Calculated properties

1. TiAuAl intermetallic (I4mm, tetragonal), (110) slab, 6.2 Å film: PBEsol+DMFT largest long-lived d-shell local moment in the paramagnetic state 0.577 μB, largest instantaneous d-shell moment m_inst 1.726 μB, quasiparticle mass renormalization 1.385
2. Sc4MgB4ON2 (P-3m1, trigonal): r2SCAN meta-GGA compression modulus 183 GPa
3. In2(CN2)3 (R-3c, rhombohedral), silicon replacing nitrogen: r2SCAN with HSE06 band edges (remark: further charges may be stable) emission linewidth at 300 K for hole capture by the -1 charge state 0.55 eV
4. trilithium tantalate (P2/c, monoclinic): HSE06 hybrid DFT calculated direct band gap 6.32 eV, calculated fundamental gap including spin–orbit effects 6.20 eV, calculated SOC-corrected minimum direct gap 6.29 eV; vs observed: Li3TaO4 (alloy, Fm-3m): smallest direct gap 4.95 eV (diffuse reflectance), band gap 4.65 eV
5. indium molybdenum oxide (InMoO4) (Cmmm, orthorhombic), neutral oxygen monovacancy, site 4i at 0 0.32 0, O-rich: r2SCAN+U total magnetic moment change ΔM 2 μB
6. perovskite NaVF3: r2SCAN+U max. atomic-sphere spin moment ms 2.27 μB, average spin splitting within 1 eV below the valence band maximum 0.002 eV, average spin splitting in the lowest 1 eV of unoccupied states 0.008 eV, energy of the lowest competing magnetic order relative to the lowest altermagnetic order 0.2 meV per magnetic atom
7. KMgSbCl6 (P312, trigonal): DFT (PBEsol) static εr 9
8. ScTeI (Pmmn, orthorhombic), ultrathin sheet, 1 layer: r2SCAN+D3(BJ) cleavage energy 0.2 J/m^2